MgGa2Te4 (magnesium gallium telluride) (I-4), at 600 K / r²SCAN+rVV10 / phonon frequency below which 50% of the heat is carried for a grain size of 100 nm: 36 cm⁻¹ / phonon frequency below which 90% of the heat is carried for a grain size of 100 nm: 74 cm⁻¹
Sn2Cs2Se2S (C2/m) / r²SCAN+rVV10 shifted to the HSE06 gap / RI (long-wavelength limit): 2.82 / high-frequency relative permittivity: 7.94 / RI at 589 nm: 3.18 / optical birefringence (λ → ∞): 0.394 / Δn(589 nm): 0.997 / direct optical absorption onset E_onset at 1 μm⁻¹: 1.08 eV
NiO2 (nickel oxide) (R-3m), freestanding sheet, 4 layers / r²SCAN+D3(BJ) / cleavage energy Ecl: 0.38 J/m^2
V3Mn4Co (P4/mmm) / r²SCAN / reflectance dip wavelength: 620 nm / reflectivity at the dip wavelength: 48 %
Pd-Cu compound PdCu5 (C2/m) / r²SCAN / unscreened intraband plasma energy: 7.32 eV / smallest eigenvalue of the unscreened plasma frequency tensor: 7.02 eV / plasmonic quality factor −ε1/ε2 at 633 nm: 0.82 / percentage of solar radiation absorbed by an opaque slab: 27 % / light transmittance τv of a 10 nm layer: 32 % / width of the photon-energy range with hyperbolic dispersion: 0.00 eV
Ni-Ir-Cu compound Ni12IrCu3 (P4/mmm) / r²SCAN / computed energy gap: 0.00 eV
ThPuO4 (thorium plutonium oxide) (R-3m) / r²SCAN shifted to the HSE06 gap / index of refraction at 589 nm for light polarized perpendicular to the c-axis: 2.26 / nc(589 nm): 2.14
ordered Ge0.5Si0.5O2 (P3121), substitutional Al impurity at the Si site / HSE (remark: further charges may be stable) / (0/-) thermodynamic transition level above the valence band edge: 1.45 eV / (0/-) thermodynamic transition level below the conduction band edge: 5.05 eV
Na3Ca2RhO6 (sodium calcium rhodium oxide) (C2/m) / r²SCAN / E above hull: 16 meV/atom / E_coh: 4.48 eV/atom / D_calc: 3.86 g cm⁻³
Ni2FeV3P6O24 (P1) / r²SCAN+U shifted to the HSE06 gap / computed excess of the optical onset over the energy gap: 0.00 eV / direct optical absorption onset E_onset at 10 μm⁻¹: 1.74 eV / direct optical absorption coefficient α at λ = 589 nm: 0.61 per μm / ideal solar cell efficiency for a 0.5 μm thick absorber with direct absorption only: 17.2 %
Y-Ir compound Y5Ir3 (P4/ncc) / r²SCAN / shear modulus of elasticity: 30 GPa / modulus of elasticity in tension: 81 GPa
Y8SiSe4S3 (R-3m) / r²SCAN / width of the photon-energy range with hyperbolic dispersion: 0.00 eV / average interband contribution to Im(ε) in the 800–2500 nm range: 15
LiNaB4O7 (Fdd2) / r²SCAN / n (E ∥ a): 1.599 / n (E ∥ b): 1.600 / refractive index for light polarized along the c axis: 1.544
SiC2N4 (Pn-3m) / r²SCAN / E(VB) − E(VB−1): 0.00 eV
Hf9Mo4As (P63/mmc) / r²SCAN / average Hf Bader charge: 0.82 e / average Mo Bader charge: -1.35 e / average As Bader charge: -2.02 e
HfNbV2C4 (Pmm2), on the lattice of HfNbTi2C4 / SOGGA11 / DOS near EF (about ±0.2 eV): 0.469 states/eV per atom
Ni3C (nickel carbide) (R-3c), +2% biaxial strain in the (10-10) plane / HSE (remark: without LO-TO splitting) / ω_max(Γ): 691 cm⁻¹
chalcostibite CuSbS2 / GW (G0W0@PBE) / computed energy gap: 1.25 eV [measured: band gap = 1.5 eV (approximate)]
CuAuGa2Te4 (copper gold gallium telluride) (I-4) / r²SCAN+rVV10 / ratio of bulk modulus to shear modulus: 2.38 / vl: 3.66 km s⁻¹ / S-wave velocity VS: 1.90 km s⁻¹ / average elastic wave velocity vm: 2.12 km s⁻¹ / T_Debye: 208 K / glass limit of κ_lat: 0.45 W m-1 K-1
rubidium iodide (110) [Fm-3m] covered by gold(110) [Fm-3m], lattice match 4 / r²SCAN+rVV10 (remark: this method failed a lab check: work of separation) / work of separation per unit area: 0.631 J/m^2
KSbBr4 (C2/c) / r²SCAN+rVV10 / shortest Sb–Br distance: 2.69 angstrom / shortest K–Br distance: 3.20 angstrom
CsK2Hg2Br7 (cesium potassium mercury bromide) (I4/mmm) / r²SCAN+rVV10 / electric field gradient (EFG) Vzz at cesium nuclei: 1.54 ×10²¹ V/m² / EFG asymmetry parameter η at the Cs site: 0.00 / abs(CQ) for Cs: 0.128 MHz / highest nuclear quadrupole resonance frequency of cesium: 0.027 MHz / electric field gradient (EFG) Vzz at potassium nuclei: -0.68 ×10²¹ V/m² / EFG asymmetry parameter η at the K site: 0.00
LuVO4 (lutetium vanadium oxide) (P4/nbm) / r²SCAN / shear modulus of elasticity: 58.7 GPa / modulus of elasticity in tension: 157 GPa / Poisson's ratio σ: 0.34 / D_calc: 7.18 g cm⁻³ / bulk modulus under hydrostatic loading: 162 GPa / A^U: 0.26 [measured: LuVO4 (I41/amd): bulk modulus = 147 GPa (powder, high-pressure X-ray diffraction in methanol-ethanol); LuVO4 (zircon-type, I41/amd): density = 6.266 g/cm³ (single crystal, 296 K, X-ray density, single-crystal X-ray diffraction)]
Sr3Cu4Au2 (C2/m) / r²SCAN / plasma frequency ωp: 4.92 eV / Fermi velocity vF (rms): 7.87 ×10⁵ m/s / interconnect figure of merit ρλ: 16.5 ×10⁻¹⁶ Ω m² / minimum unscreened plasma frequency: 3.84 eV / maximum Drude plasma frequency: 5.43 eV / resistivity–mean free path product along the best axis: 13.9 ×10⁻¹⁶ Ω m²
Ag6CrSiO8 (I41/amd) / r²SCAN + spin-orbit coupling (remark: The undoped crystal's own electrons and holes change the coefficient by 10 μV/K or more up to 10²⁰ per cm³ at 300 K, up to 10²⁰ at 600 K and up to 10²¹ at 900 K, and the second set's often at heavier doping and lower temperature too. Those values, of which some even have their sign reversed, hang on the gap, and on giving electrons and holes the same relaxation time. r2SCAN can close a real gap. HSE06 gives these bands a gap of 0.68 eV) / thermoelectric power of the undoped crystal at 300 K with density-of-states scattering: -106 μV/K / thermoelectric power of the undoped crystal at 600 K with density-of-states scattering: -97 μV/K / thermoelectric power of the undoped crystal at 900 K with density-of-states scattering: -96 μV/K
ZrSnTe4 (Cmc21) / r²SCAN + spin-orbit coupling (remark: The undoped crystal's own electrons and holes change the coefficient by 10 μV/K or more up to 10¹⁹ per cm³ at 600 K and up to 10²⁰ at 900 K, and the second set's often at heavier doping and lower temperature too. Those values hang on the gap, and on giving electrons and holes the same relaxation time. r2SCAN usually makes a gap too narrow. HSE06 gives these bands a gap of 0.50 eV) / undoped electrical conductivity over relaxation time along the a axis at 300 K: 0.0087 ×10¹⁸ per Ω m s / undoped electrical conductivity over relaxation time along the a axis at 600 K: 0.34 ×10¹⁸ per Ω m s / undoped electrical conductivity over relaxation time along the a axis at 900 K: 1.5 ×10¹⁸ per Ω m s / σb/τ (undoped, 300 K): 0.0046 ×10¹⁸ per Ω m s / σb/τ (undoped, 600 K): 0.17 ×10¹⁸ per Ω m s / σb/τ (undoped, 900 K): 0.70 ×10¹⁸ per Ω m s
Ca2Mn3O8 (calcium manganese oxide) (C2/m), (100) slab, Ca termination above 4 O, from the bulk band edges / HSE / valence band maximum below the vacuum level: 3.95 eV
Y-Sc-Au compound Y2ScAu6 (C2/m) / r²SCAN / width of the photon-energy range with hyperbolic dispersion: 0.00 eV / average interband contribution to Im(ε) in the 800–2500 nm range: 31
MgHg2Se3 (magnesium mercury selenide) (Imm2), hole-type charge carriers / HSE06 + spin-orbit coupling / S at carrier concentration 1e+18 cm⁻³ and T = 300 K: 469 μV/K / S at carrier concentration 1e+19 cm⁻³ and T = 300 K: 281 μV/K / S at carrier concentration 1e+20 cm⁻³ and T = 300 K: 135 μV/K / S at carrier concentration 1e+21 cm⁻³ and T = 300 K: 49 μV/K
ordered Zr0.25Ti0.75Pd3 (P4/mmm) / r²SCAN / reflectance dip wavelength: 460 nm / reflectivity at the dip wavelength: 57 %
CaIn2ZrO6 (calcium indium zirconium oxide) (R3) / r²SCAN (remark: signs depend on the cell's orientation) / piezoelectric matrix element e11 (stress-charge form): -0.30 C m⁻² / piezoelectric matrix element e14 (stress-charge form): 0.21 C m⁻² / piezoelectric matrix element e15 (stress-charge form): -0.10 C m⁻² / piezoelectric matrix element e22 (stress-charge form): 0.00 C m⁻² / piezoelectric matrix element e31 (stress-charge form): 0.18 C m⁻² / piezoelectric matrix element e33 (stress-charge form): 0.24 C m⁻²
aluminum phosphide (100) [F-43m] covered by zirconia(001) [P42/nmc] / r²SCAN+rVV10 / minimum distance across the interface d_min: 1.77 angstrom / interface dipole Δ: -1.62 eV